Q: What does HSE06 hybrid DFT give for GaCd<sub>2</sub>CuTe<sub>4</sub> (110) (I-42m) (terminated by Cd<sub>2</sub>Te<sub>2</sub> over CuGaTe<sub>2</sub>, from the bulk band edges)?
A: The surface electron affinity is 4.1 eV.

Q: What does r2SCAN meta-GGA give for Fe2Pt5 (C2/c)?
A: The volume is 15 Å³ per atom.

Q: What does DFT-LDA give for WMnC<sub>2</sub> (P6<sub>3</sub>/mmc)?
A: The density of states within about 0.2 eV of the Fermi level is 0.482 states/eV per atom, the shear modulus (Hill average) is 289.3 GPa, the Young's modulus (Hill average) is 698.8 GPa, the elastic constant C11 is 715.3 GPa, the elastic constant C12 is 186.9 GPa and the elastic constant C13 is 226.4 GPa.

Task: estimate the r2SCAN meta-GGA result for Ga<sub>3</sub>Pd<sub>4</sub>MgBa<sub>2</sub> (P-4m2).
Answer: plasma frequency 4.52 eV, rms Fermi velocity 5.96 ×10⁵ m/s, resistivity times mean free path 14.9 ×10⁻¹⁶ Ω m², lowest plasma frequency 3.87 eV, highest plasma frequency 4.81 eV and resistivity times mean free path along best axis 12.8 ×10⁻¹⁶ Ω m²

Task: estimate the PET-MAD-S 1.6 (machine-learned potential) result for SnCdPb<sub>2</sub>S<sub>4</sub> (Imm2).
Answer: energy of formation -0.6 eV per atom

Q: What does HSE06 hybrid DFT give for YAgSeS (P3m1) (+0.5% biaxial strain in the (0001) plane)?
A: The theoretical band gap is 2.7 eV.

Task: estimate the r2SCAN meta-GGA result for InZnLa<sub>6</sub> (I4/mmm).
Answer: shear modulus 18.7 GPa, Young's modulus 47.4 GPa, Poisson ratio 0.27, density 6.17 g/cm³, hydrostatic bulk modulus 33.5 GPa and universal anisotropy index 1.3

Q: What does r2SCAN meta-GGA give for the 119Sn Mössbauer parameters of SnAg<sub>2</sub>La<sub>2</sub> (Immm)?
A: The isomer shift against CaSnO3 or SnO2 (Sn) is 1.75 mm/s, the quadrupole splitting (Sn) is 0.65 mm/s, the field gradient Vzz (Sn) is -7.67 ×10²¹ V/m² and the field gradient's asymmetry (Sn) is 0.42.

Task: estimate the r2SCAN+rVV10 result for BaZnGeSe4 (Ama2).
Answer: highest phonon frequency 305 cm-1, highest longitudinal phonon frequency at gamma 305 cm-1, mean phonon frequency 140 cm-1, Debye temperature of the mean phonon frequency 269 K, widest phonon gap 30 cm-1 and zero point energy 26.1 meV/atom

Task: estimate the r2SCAN meta-GGA result for AlBiO<sub>3</sub> (R3m).
Answer: mean Bader charge (Bi) 1.95 e, mean Bader charge (Al) 2.60 e and mean Bader charge (O) -1.52 e

Q: What does r2SCAN meta-GGA give for SnCdK<sub>2</sub>S<sub>4</sub> (I-42m) (+1% (110) biaxial strain)?
A: The lowest optical phonon at the zone centre (negative if imaginary) is 65.06 cm⁻¹, the mean electronic relative permittivity is 4.460 and the long-wavelength refractive index (mean over directions) is 2.112.

Task: estimate the r2SCAN meta-GGA result for Au<sub>2</sub>Li<sub>2</sub>KAs<sub>2</sub> (R-3m).
Answer: unscreened plasma energy of free electrons 3.97 eV, least unscreened plasma energy over polarisations 0.16 eV, lowest plasmon 12.25 eV, sunlight absorbed by an opaque piece 59 %, daylight through a 10 nm film 53 % and width of hyperbolic range 0.30 eV

Task: estimate the r2SCAN meta-GGA result for RhNb<sub>15</sub> (Pm-3m).
Answer: colour CIELAB (L*) 83, colour CIELAB (a*) 2, colour CIELAB (b*) 3 and colour CIELAB (C*) 3

Task: estimate the SevenNet-l3i5+D3(BJ) (machine-learned potential) result for In<sub>6</sub>NP<sub>4</sub>As (R3) (+2% biaxial strain parallel to (0001), zero out-of-plane strain).
Answer: energy relative to the unstrained cell 7.935 meV/atom and mean in-plane stress, positive in tension 2.582 GPa

Task: estimate the PET-OMat-S (machine-learned potential) result for Zn<sub>4</sub>Se<sub>3</sub>Te (R3m).
Answer: shear modulus (Hill average) 25.45 GPa, Young's modulus (Hill average) 65.48 GPa, elastic constant C11 91.01 GPa, elastic constant C12 33.53 GPa, elastic constant C13 28.19 GPa and elastic constant C33 98.44 GPa

Q: What does r2SCAN meta-GGA give for Sc<sub>2</sub>Se<sub>3</sub> (C2/m) (at T = 300 K)?
A: The cubic forces at classical thermal displacements percent of harmonic is 18, the four phonon percent of heat carrying phonons scattering is 4 and the tunnelling percent of conductivity is 4.

Task: estimate the HSE06 hybrid DFT result for TiLaSrN<sub>3</sub> (C2/c).
Answer: theoretical band gap 2.8 eV

Task: estimate the r2SCAN meta-GGA result for Zn<sub>4</sub>HfY (Pmmm).
Answer: states at the Fermi level per eV per atom of its element (Y 4d) 1.15, states at the Fermi level per eV per atom of its element (Hf 5d) 1.62 and states at the Fermi level per eV per atom of its element (Zn 3d) 0.020

Q: What does r2SCAN+U give for ReFeMn<sub>2</sub>O<sub>6</sub> (R3)?
A: The net moment is 0.0 μB per atom.
As measured, ReFeMn2O6 (P21/c) has a saturation moment per atom of 0.5 μB (magnetisation).

Task: estimate the r2SCAN meta-GGA result for Al<sub>3</sub>Ga<sub>2</sub>Zn<sub>3</sub> (Immm).
Answer: states at the Fermi level 0.31 per eV per atom

Task: estimate the r2SCAN meta-GGA result for AuFe<sub>4</sub>V (F-43m).
Answer: colour CIELAB (L*) 80, colour CIELAB (a*) -2, colour CIELAB (b*) 0.00 and colour CIELAB (C*) 2

Q: What does r2SCAN meta-GGA give for Sn<sub>7</sub>Co<sub>2</sub>La<sub>3</sub> (Cmmm)?
A: The log moment slope with log volume is 6.39 and the hydrostatic bulk modulus is 72.5 GPa.

Task: estimate the r2SCAN+rVV10 result for CaXe<sub>4</sub>F<sub>20</sub>As<sub>2</sub> (P2<sub>1</sub>).
Answer: energy of formation -1.8 eV per atom

Q: What does r2SCAN+rVV10 give for C<sub>6</sub>H<sub>7</sub>ClCoN<sub>2</sub>O<sub>3</sub> (P2<sub>1</sub>/c)?
A: The field gradient Vzz (Co) is -16.0 ×10²¹ V/m², the field gradient's asymmetry (Co) is 0.53, the quadrupole coupling size (Co) is 162 MHz, the highest NQR line (Co) is 33.8 MHz, the field gradient Vzz (Cl) is 7.52 ×10²¹ V/m² and the field gradient's asymmetry (Cl) is 0.14.

Q: What does r2SCAN meta-GGA give for AlZn<sub>2</sub>CuLa (Imm2)?
A: The absorption of a small sphere in water (400 to 700 nm) is 21 μm²/μm³ and the absorption of a small sphere in water (700 to 1350 nm) is 6.3 μm²/μm³.

Q: What does r2SCAN+rVV10 give for Ba<sub>2</sub>ZrS<sub>4</sub>(110) (I4/mmm) on a WSe<sub>2</sub>(0001) (P6<sub>3</sub>/mmc) substrate?
A: The work of separation is 0.220 J/m², the shortest distance across is 3.16 Å and the interface dipole is -0.0407 eV.

Task: estimate the r2SCAN+U result for MnWP<sub>2</sub>O<sub>8</sub> (P2<sub>1</sub>/m) (remark: without LO-TO splitting).
Answer: top optical phonon 1261 cm⁻¹

Q: What does HSE06 hybrid DFT give for Al<sub>2</sub>CaAs<sub>2</sub> (P6<sub>3</sub>/mmc)?
A: The theoretical least direct gap is 1.83 eV and the theoretical band gap with spin-orbit coupling is 0.78 eV.

Q: What does r2SCAN meta-GGA give for MoPb deposited on a-HfSiO<sub>4</sub> (remark: a learned potential made the glass)?
A: The work function of the parted electrode is 3.996 eV and the unrelaxed work of separation is 0.167 J/m².

Q: What does RPA+ on HSE06's orbitals give for Cu migration by the interstitial mechanism in InGaAs2 (ordered zinc-blende, charge +1) (remark: The lowest form's or the saddle's largest moves, in the smaller cell and then in HSE06, add up to over 0.8 Å, so HSE06's value is less sure; The program warned of gap_may_close)?
A: The migration barrier (within the (0 0 1) plane) is 0.32 eV.

Q: What does HSE06 hybrid DFT give for MnLiK<sub>2</sub>H<sub>6</sub> (P-3m1)?
A: The theoretical band gap is 2.8 eV.

Task: estimate the r2SCAN+rVV10 result for C<sub>9</sub>H<sub>6</sub>CoN<sub>6</sub>O<sub>2</sub> (C2/m).
Answer: net moment 0.1 μB per atom